With r2SCAN meta-GGA, we obtain for hexagonal intermetallic Y₂Sc (space group P-62m) a cell volume per atom of 30.7 Å^3/atom.
With DFT (PBEsol), we obtain for Hf4PtPd (space group P4/mmm) an elastic tensor component C33 of 177.1 GPa, an elastic tensor component C44 of 85.14 GPa, a ν_H of 0.319, a longitudinal sound velocity v_l (polycrystalline) of 4.018 km/s, a polycrystalline transverse sound velocity of 2.072 km/s and a θ_D from elastic constants of 259.6 K.
With r2SCAN with HSE06 band edges, we obtain for W replacing Sb in wurtzite-derived Mg₂N₃Sb (space group Cmc2₁) (remark: further charges may be stable) a trap level E_t − E_v (+/0) of 2.51 eV.
With r2SCAN meta-GGA, we obtain for rhombohedral intermetallic MgAu₆Zn₁₂ (space group R-3) a Re(ε) at 633 nm of -17 and an imaginary dielectric function ε_2(633 nm) of 32.
Calculations on hexagonal CCdFO₃Rb (space group P-6c2) with r2SCAN meta-GGA yield a Rb phonon band center of 90 1/cm, a Cd phonon band center of 123 1/cm, a C phonon band center of 1002 1/cm, an O phonon band center of 499 1/cm and a F phonon band center of 200 1/cm.
With r2SCAN meta-GGA, we obtain for orthorhombic lanthanum iridium silicide (La₃Ir₃Si₇) (space group Amm2) a lightness (L*) of 76, a color coordinate a* of 2, a CIELAB yellow-blue coordinate b* of 5 and a C*_ab of 6.
Calculations on tetragonal intermetallic AgCu₂ (space group I4/mmm) with DFT (PBEsol) yield a density of states N(E) averaged over approximately E_F ± 0.2 eV of 0.299 states/eV per atom, a free-carrier plasma energy averaged over all directions of 8.545 eV, a ħω_p,ab of 8.571 eV, an intraband plasma energy for polarisation parallel to the c axis of 8.493 eV, a direction-averaged ρλ of 7.605 10⁻¹⁶ Ω m² and a resistivity–mean free path product in the basal plane of 7.422 10⁻¹⁶ Ω m².
With r2SCAN meta-GGA, we obtain for cubic intermetallic Co₁₇Ni₁₂ (space group I-43m) a largest local moment of 2.04 Bohr magnetons, a saturation magnetic polarisation J_s of 1.48 T, an unsigned degree of spin polarisation at E_F of 72 % and an energetic preference for ferromagnetism over the lowest-lying alternative ordering of 32 meV per magnetic atom.
With r2SCAN meta-GGA, we obtain for monoclinic lithium indium nitride (Li₃In₁₇N₁₈) (space group Cm) a ΔE_f of -0.13 eV atom⁻¹.
Calculations on 1L-PbI₂/1L-SiH with r2SCAN+rVV10 with HSE06 band edges yield an electron barrier from SiH into PbI₂ of -1.59 eV.
With r2SCAN meta-GGA, we obtain for tetragonal lanthanum cobalt ruthenium silicide (La₂CoRuSi₂) (space group P-4m2) a Re(ε) at 633 nm of 7.0 and an imaginary dielectric function ε_2(633 nm) of 16.
With r2SCAN meta-GGA, we obtain for pyrochlore Nd₂O₇Zr₂ a speed of sound for longitudinal waves of 6.91 km/s, a transverse sound velocity of 3.87 km/s and a T_Debye of 532 K. In the lab, it shows a Debye temperature of 514 K (pyrochlore, powder, calorimetric, heat capacity).